First-principles data

hybrid DFT (HSE06) run on KZn2InSe4 [I222] finished: heat of formation = -0.79 eV per atom
r2SCAN+U run on Li3CeBr6 [C2] finished: heat of formation = -1.91 eV per atom
DFT (r2SCAN) run on Cu2CdGeSe3S [Cm] finished: heat of formation = -0.44 eV per atom
DFT (r2SCAN) run on HfNiAuAl [P-3m1] finished: heat of formation = -0.61 eV per atom
DFT (r2SCAN) run on CuSc0.367Ga0.633O2 [R-3m], substitutionally disordered alloy finished: heat of formation = -1.88 eV per atom
PBE0 run on La2Si3O9 [P63/m] finished: heat of formation = -3.25 eV per atom
r2SCAN+rVV10 run on YCu5S4 [C2/c] finished: heat of formation = -0.76 eV per atom
SevenNet-0 (machine-learned potential) run on TlBiSTe [R3m] finished: heat of formation = -0.38 eV per atom
DFT (r2SCAN) run on LaCu4Si2 [Cmmm] finished: heat of formation = -0.40 eV per atom
DFT (r2SCAN) run on La6Co3Ge [P21/m] finished: heat of formation = -0.13 eV per atom
hybrid DFT (HSE06) run on ordered Cd0.2Hg0.4Zn0.4Te [R3m] finished: heat of formation = -0.46 eV per atom
DFT-PBEsol run on ZFO [I41/amd] finished: heat of formation = -1.30 eV per atom [experiment: ZnFe2O4 (Fd-3m): formation enthalpy = -1179 kJ/mol (298 K)]
vdW-DF2 run on wolframite-type scandium niobate [P2/c] finished: heat of formation = -3.50 eV per atom
DFT (r2SCAN) run on Li2PmNpO6 [R-3] finished: heat of formation = -2.83 eV per atom
hybrid DFT (HSE06) run on Cs5P5Se12 [P-4] finished: heat of formation = -0.70 eV per atom
BLYP run on FeSnPb [Ima2], spins ferromagnetic (remark: doubtful: it includes the strain energy of another functional's geometry) finished: heat of formation = 0.33 eV per atom
DFT (r2SCAN) run on Hf5TiC5 [C2/m] finished: heat of formation = -0.94 eV per atom
DFT-PBEsol run on NbAuAl2 [P4/mmm] finished: heat of formation = -0.31 eV per atom
SCAN+rVV10 run on Rb2VCl3F [Immm] (remark: not the ground state; doubtful: it includes the strain energy of another functional's geometry) finished: heat of formation = -2.34 eV per atom
DFT (r2SCAN) run on Al3VO6 [R-3] finished: heat of formation = -3.13 eV per atom
r2SCAN+rVV10 run on CaBi3O4Br3 [I4mm] finished: heat of formation = -1.66 eV per atom
DFT (r2SCAN) run on AlB8 [P21/c] finished: heat of formation = -0.02 eV per atom
DFT (r2SCAN) run on Re2BeSi3 [Amm2] finished: heat of formation = -0.44 eV per atom
DFT (r2SCAN) run on L21 Ni2TiIn finished: heat of formation = -0.37 eV per atom [experiment: formation enthalpy = -114 kJ/mol (by high-temperature direct reaction calorimetry)]
r2SCAN+rVV10 run on Y2Ti2O5S2 [I4/mmm] finished: heat of formation = -3.24 eV per atom
DFT (r2SCAN) run on HoNiGa4 [Cmcm] finished: heat of formation = -0.57 eV per atom
DFT (r2SCAN) run on BaCa3Pd [Cm] finished: heat of formation = -0.30 eV per atom
revPBE+D3 run on Rh2VSn [I4/mmm] finished: heat of formation = -0.46 eV per atom
r2SCAN+rVV10 run on BiZn2RhO5 [Pmmm] finished: heat of formation = -1.25 eV per atom
DFT (r2SCAN) run on K2ErIO6 [R-3m] finished: heat of formation = -1.83 eV per atom
DFT (r2SCAN) run on LiPd3O4 [Pmmm] finished: heat of formation = -0.91 eV per atom
HSE06+D3 run on sulvanite Cu3VS4 [P-43m] finished: heat of formation = -0.60 eV per atom